Q: What conventional cell volume has been measured for BaCo2(AsO4)2 (R-3, hexagonal axes, 39 atoms per cell, 4.2 K)?
A: 503.4 Å³, or 12.91 Å³ per atom.

Task: give the experimental result for KNaO (P4/nmm, 6 atoms per cell, powder and single-crystal diffraction).
Answer: conventional cell volume 99.52 Å³, or 16.59 Å³ per atom

Q: What conventional cell volume has been measured for PtPb (P63/mmc, 4 atoms per cell, powder X-ray diffraction)?
A: 85.97 Å³, or 21.49 Å³ per atom.

Q: What conventional cell volume has been measured for SrF2 (cubic, Fm-3m, Z = 4, 300 K)?
A: 195.1 Å³, or 16.26 Å³ per atom.

Q: What conventional cell volume has been measured for In2Ni3Se2 (R-3m, hexagonal axes, 21 atoms per cell, powder XRD)?
A: 361.6 Å³, or 17.22 Å³ per atom.

Q: What conventional cell volume has been measured for Ce2Ga12Pd (P4/nbm, Z = 2, diffraction)?
A: 579.3 Å³, or 19.31 Å³ per atom.

Q: What conventional cell volume has been measured for TmS (Fm-3m, Z = 4)?
A: 158.3 Å³, or 19.79 Å³ per atom.

Task: give the experimental result for TlB(CN)4 (tetragonal, I41/a, Z = 4).
Answer: conventional cell volume 732.8 Å³, or 18.32 Å³ per atom

Task: give the experimental result for CdCr2O4 (spinel, Fd-3m, 56 atoms per cell).
Answer: conventional cell volume 628.8 Å³, or 11.23 Å³ per atom

Task: give the experimental result for GeBi2Te4 (hexagonal, R-3m, hexagonal axes, 21 atoms per cell).
Answer: conventional cell volume 670 Å³, or 31.91 Å³ per atom

Q: What conventional cell volume has been measured for K3CO3F (R-3c, hexagonal axes, 48 atoms per cell, diffraction)?
A: 781.2 Å³, or 16.27 Å³ per atom.

Q: What conventional cell volume has been measured for Cs2PtH6 (Fm-3m, Z = 4)?
A: 716.9 Å³, or 19.91 Å³ per atom.

Task: give the experimental result for La2Al2I (P63/mmc, 10 atoms per cell, diffraction).
Answer: conventional cell volume 291.4 Å³, or 29.14 Å³ per atom

Q: What conventional cell volume has been measured for LaI2 (I4/mmm, Z = 2, diffraction)?
A: 214.9 Å³, or 35.81 Å³ per atom.

Task: give the experimental result for V3Ge (Pm-3n, Z = 2, diffraction).
Answer: conventional cell volume 108.4 Å³, or 13.55 Å³ per atom

Q: What conventional cell volume has been measured for K2TeW3O12 (P21/c, 72 atoms per cell, diffraction)?
A: 1086 Å³, or 15.08 Å³ per atom.